First-principles data

C2H12Br4HgN6 (space group C2/c) | r2SCAN+rVV10 | volume: 13.3 Å³/atom [lab value: volume 13.91 Å³/atom (298 K, diffraction)]
IrPt2Si4 (space group #12) | PBEsol | volume: 15.2 Å³/atom
Ba2IrZnN (space group P4/mmm), -1% uniaxial strain along [110] | rev-vdW-DF2 | volume: 25.7 Å³/atom
TaPd9Sb2 (space group P4/mmm) | r²SCAN | volume: 16.0 Å³/atom
EuAmV2O8 (space group #119) | r²SCAN | volume: 14.1 Å³/atom
AgBiNiTe3 (space group #62) | r2SCAN+rVV10 | volume: 25.9 Å³/atom
V2Si4O13 (space group C2) | r2SCAN+U | volume: 15.6 Å³/atom
NaMg4Pd5 (space group P4/mmm) | PBEsol | volume: 16.1 Å³/atom
GaSnSbSe5 (space group Pnma) | r2SCAN+rVV10 | volume: 26.6 Å³/atom
AlB4N5 (space group #119), at 7.5 GPa | TM | volume: 6.5 Å³/atom
UIBrF (space group #160) | r2SCAN+rVV10 | volume: 28.4 Å³/atom
WRu3 (space group #187) | r²SCAN | volume: 14.1 Å³/atom